Simulation summary

| formula | symmetry | system | functional | remark | result | experiment |
|---|---|---|---|---|---|---|
| RbNaAu₂Se₂ | Amm2, No. 38 | - | r²SCAN+rVV10 | - | absolute value of eQV_zz/h at the sodium nucleus 1.67 MHz; highest pure quadrupole resonance frequency of sodium 0.920 MHz | - |
| COSCl2 | P21/c | - | r²SCAN+rVV10 | - | Vzz at the S nucleus -29.1 ×10²¹ V/m²; η of the EFG at S 0.97; absolute value of eQV_zz/h at the sulfur nucleus 48.8 MHz; highest pure quadrupole resonance frequency of sulfur 28.0 MHz | - |
| Sc₂Ti₂Ge₂N | I4/mmm, No. 139 | - | DFT (r2SCAN) | - | per-atom electron population of the occupied Sc(3d) states 1.8; band center ε_3d − EF of occupied Sc states -2.12 eV; per-atom electron population of the occupied Ti(3d) states 2.8; band center ε_3d − EF of occupied Ti states -2.47 eV; per-atom electron population of the occupied Ge(4s) states 1.4; band center ε_4s − EF of occupied Ge states -9.03 eV | - |
| NaTlTe₂ | P6̄m2, No. 187 | - | r²SCAN+rVV10 | - | shortest Te–Te distance 2.87 Å; closest Na–Te contact distance 3.20 Å; closest Tl–Te contact distance 3.41 Å | - |
| AgCuSb | P4/nmm, No. 129 | Sb-site As (As_Sb), 1/8 substitution | PET-MAD-S 1.6 (machine-learned potential) | - | energy of substitution 0.1 eV | - |
| Pd₂S | I4₁/a, No. 88 | - | r²SCAN+rVV10 | - | magnetization M 0.0 μB per atom | - |
| CsCl-type LaHg | - | - | DFT (r2SCAN) | - | volume 30 A^3/atom | volume = 28.25 Å³/atom (diffraction) |
| Ca₃Ga₂Sn₄ | C2/m, No. 12 | - | DFT (r2SCAN) | - | electronic density of states N(EF) with SO coupling 0.37 per eV per atom | - |
| LaCo₂As₂ | P4/nmm, No. 129 | - | DFT (r2SCAN) | - | color coordinate L* 71; a* 4; b* value 4; metric chroma C*ab 6 | - |
| NaIn₂NpBr₆ | R3, No. 146 | - | hybrid DFT (HSE06) | - | calculated band-gap energy 3.6 eV | - |
| C₁₁H₁₅N₅O₃ | P1̄, No. 2 | - | r²SCAN+rVV10 | - | convex hull distance ΔE_hull 133 meV/atom; atomization energy per atom 4.79 eV atom⁻¹; ρ 1.48 g cm⁻³ | - |
| Cu2ZnGeSe2S2 | Fmm2 | - | r²SCAN+SOC | The undoped crystal's own electrons and holes change the coefficient by 10 μV/K or more up to 10¹⁸ per cm³ at 600 K and up to 10¹⁹ at 900 K, and the second set's often at heavier doping and lower temperature too. Those values, of which some even have their sign reversed, hang on the gap, and on giving electrons and holes the same relaxation time. r2SCAN usually makes a gap too narrow. HSE06 gives these bands a gap of 1.13 eV | intrinsic conductivity normalised by the relaxation time τ at 300 K 0.00059 ×10¹⁸ per Ω m s; intrinsic conductivity normalised by the relaxation time τ at 600 K 0.081 ×10¹⁸ per Ω m s; intrinsic conductivity normalised by the relaxation time τ at 900 K 0.58 ×10¹⁸ per Ω m s | - |
| Ag₅Au₅Zn₂ | C2/m, No. 12 | - | DFT (r2SCAN) | - | worst-axis ρ0λ 12.4 ×10⁻¹⁶ Ω m² | - |
| PbCdO₃ | Pnma, No. 62 | - | r²SCAN+SOC | The undoped crystal's own electrons and holes change the coefficient by 10 μV/K or more up to 10¹⁹ per cm³ at 300 K, up to 10²⁰ at 600 K and up to 10²¹ at 900 K, and the second set's often at heavier doping and lower temperature too. Those values, of which some even have their sign reversed, hang on the gap, and on giving electrons and holes the same relaxation time. r2SCAN usually makes a gap too narrow | undoped thermopower at 300 K with ∇T along c -228 μV/K; undoped thermopower at 600 K with ∇T along c -126 μV/K; undoped thermopower at 900 K with ∇T along c -106 μV/K | - |
| Pd₄Ni | Fmmm, No. 69 | - | hybrid DFT (HSE06) | - | average DOS within approximately ±0.4 eV of the Fermi level 0.562 states/eV per atom; spin polarization near EF -47.45 %; largest local spin magnetic moment μ_spin 1.362 μ_B | - |
| NiZn | C2/m | - | DFT (r2SCAN) | - | interband part of Im ε(ω) at a photon energy of 0.5 eV 47; interband part of Im ε(ω) at a photon energy of 0.75 eV 29; interband part of Im ε(ω) at a photon energy of 1 eV 28; interband part of Im ε(ω) at a photon energy of 1.25 eV 24; interband part of Im ε(ω) at a photon energy of 1.5 eV 20; interband part of Im ε(ω) at a photon energy of 2 eV 14 | - |
| RbPbPaO₅ | C2/c, No. 15 | - | hybrid DFT (HSE06) | - | calculated band-gap energy 2.9 eV | - |
| RbScF₂BrCl | I4/mmm, No. 139 | - | DFT (r2SCAN) | - | ε∞ (isotropic average) 2.680; zero-frequency electronic refractive index (directional average) 1.637; signed birefringence (nε − nω) 0.154 | - |
| Ba4AuGa | P4/mmm | - | r²SCAN+rVV10 | - | ħω_p 2.61 eV; rms electron group velocity at EF 3.87 ×10⁵ m/s; resistivity–mean free path product (ρλ) 30.5 ×10⁻¹⁶ Ω m²; ħω_p,min 1.19 eV; largest principal plasma frequency 3.08 eV; best-axis ρλ 22.4 ×10⁻¹⁶ Ω m² | - |
| Na₂PbI₄ | Cmmm, No. 65 | Pb-on-Na antisite (Pb_Na), at the chemical potential limit most favorable to the defect | r²SCAN+rVV10 with HSE06 band edges | - | formation energy (charge +1, Fermi level at VBM) -1.52 eV; formation energy (charge -1, Fermi level at VBM) 3.85 eV; formation energy (charge -2, Fermi level at VBM) 6.90 eV; formation energy (charge -3, Fermi level at VBM) 10.44 eV | - |
| Sr₆BiAl(BO₃)₆ | R3̄, No. 148 | - | DFT (r2SCAN) | - | linear pressure coefficient of Eg 9.6 meV/GPa; calculated ∂Eg/∂(ln V) -0.84 eV; calculated direct-gap volume deformation potential aV -1.69 eV; B 87.3 GPa | - |
| R-3m CdCN2(01-12) on P42/n Ag4SiO4(111) | - | - | r²SCAN+rVV10 with HSE06 band edges | - | VBO (CdCN₂ − Ag₄SiO₄) 0.568 eV; CBO (CdCN₂ − Ag₄SiO₄) 2.37 eV | - |
| La₂Au₂Bi | P4/mbm, No. 127 | - | r²SCAN+rVV10 | - | ħω_p 3.43 eV; rms electron group velocity at EF 5.28 ×10⁵ m/s; resistivity–mean free path product (ρλ) 23.0 ×10⁻¹⁶ Ω m²; ħω_p,min 3.29 eV; largest principal plasma frequency 3.70 eV; best-axis ρλ 19.2 ×10⁻¹⁶ Ω m² | - |
| Y₃Ga₄Ge₂ | P6̄2m, No. 189 | - | DFT (r2SCAN) | - | volume 20 A^3/atom | - |
| C₁₀H₅ClO₃ | P1̄, No. 2 | under an applied pressure of 6 GPa | optB88-vdW | - | average electron effective mass 2.50 mₑ | - |
| Sr₅V₃O₁₃ | P6₃/m, No. 176 | - | DFT (r2SCAN) | - | 11 component of the elastic stiffness tensor in Voigt notation 112 GPa; 12 component of the elastic stiffness tensor in Voigt notation 45.6 GPa; 13 component of the elastic stiffness tensor in Voigt notation 52.1 GPa; 33 component of the elastic stiffness tensor in Voigt notation 151 GPa; 44 component of the elastic stiffness tensor in Voigt notation 27.1 GPa | - |
| EuGa2Al2 | I4/mmm | - | DFT (r2SCAN) | - | interband part of Im ε(ω) at a photon energy of 3 eV 21; interband part of Im ε(ω) at a photon energy of 5 eV 6.4 | - |
| GaAs₁₋ₓSbₓ (x = 0.1875)/AlAs interface, coherently strained to (001)-oriented GaAs₀.₈₁₂₅Sb₀.₁₈₇₅ | - | - | HSE06+SOC | - | CBO (AlAs − GaAs₀.₈₁₂₅Sb₀.₁₈₇₅) 0.183 eV; VBO (GaAs₀.₈₁₂₅Sb₀.₁₈₇₅ − AlAs) 0.766 eV; calculated Eg(GaAs₀.₈₁₂₅Sb₀.₁₈₇₅) 0.935 eV; calculated Eg(AlAs) 1.88 eV | - |
| ScRhPdSb | F4̄3m, No. 216 | - | DFT (r2SCAN) | - | shear modulus μ 20.6 GPa; Young's modulus E 59.1 GPa; Poisson ratio 0.43; ρ 9.14 g cm⁻³; B 147 GPa; Ranganathan–Ostoja-Starzewski anisotropy index 18 | - |
| CsAmW2O8 | C2/c | - | r²SCAN shifted to the HSE06 gap | - | refractive index n for 589 nm light polarised almost normal to the a–b plane 2.03; refractive index at 589 nm in a direction 5° from the a axis 2.06; refractive index nb at 589 nm 2.08 | - |
| Mg₂Cu₅Zn | P4/mmm, No. 123 | - | DFT (r2SCAN) | - | Bader partial charge averaged over Mg sites 1.59 e; Bader partial charge averaged over Cu sites -0.60 e; Bader partial charge averaged over Zn sites -0.19 e | - |
| Li₃LaY₂Se₆ | C2/m, No. 12 | - | DFT (r2SCAN) | - | valence-band separation Ev1 − Ev2 0.09 eV | - |